| Element | Electron affinity (eV) |
|---|---|
| Dy | 0.015 |
| Yb | unbound |
| Lu | 0.24 |
| Hf | 0.18 |
| Ta | 0.33 |
| W | 0.82 |